[r2SCAN meta-GGA] La4IrIn3 in P4/mmm: saturation magnetic polarisation Js = 0.009 T, spin polarization at the Fermi level = -4 %
[r2SCAN meta-GGA] La3EuHf4O14 in R-3m: saturation magnetic polarisation Js = 0.23 T
[r2SCAN meta-GGA] KGd(SO4)2 in P-1: saturation magnetic polarisation Js = 0.50 T
[r2SCAN meta-GGA] Ni3Pd in I4/mmm: saturation magnetic polarisation Js = 0.67 T, spin polarization at the Fermi level = -78 %; vs lab value: Ni0.75Pd0.25 (alloy, Fm-3m): saturation moment per atom 0.59 μB
[r²SCAN+U] Ce3WO6Cl3 in P6_3/m: saturation magnetic polarisation Js = 0.17 T
[r2SCAN meta-GGA] Ni12GaSn3 in P4/mmm: saturation magnetic polarisation Js = 0.084 T, spin polarization at the Fermi level = -54 %
[r²SCAN+U] V3O4F2 in Pmn21: saturation magnetic polarisation Js = 0.61 T
[r²SCAN+U+rVV10] KCuNpCl6 in P-31c: saturation magnetic polarisation Js = 0.14 T
[r2SCAN meta-GGA] Nb12AuSn3 in Pmmm: saturation magnetic polarisation Js = 0.021 T, spin polarization at the Fermi level = 1 %
[r2SCAN meta-GGA] Mn5Si2 in P4_12_12: saturation magnetic polarisation Js = 0.13 T, spin polarization at the Fermi level = -5 %
[r²SCAN+rVV10] RbAgScBr6 in P312: saturation magnetic polarisation Js = 0.038 T, spin polarization at the Fermi level = -100 %
[r²SCAN+rVV10] LaCeSbBr2 in P3m1: saturation magnetic polarisation Js = 0.083 T, spin polarization at the Fermi level = 39 %
[r2SCAN meta-GGA] Ag7MgF12 in R-3: saturation magnetic polarisation Js = 0.086 T, spin polarization at the Fermi level = -94 %
[r2SCAN meta-GGA] VCr2Mn in F-43m: saturation magnetic polarisation Js = 0.011 T, spin polarization at the Fermi level = 40 %
[r2SCAN meta-GGA] MoMnFe2 in F-43m: saturation magnetic polarisation Js = 1.37 T, spin polarization at the Fermi level = 43 %
[r²SCAN+U] Rb3UF7 in Cm: saturation magnetic polarisation Js = 0.098 T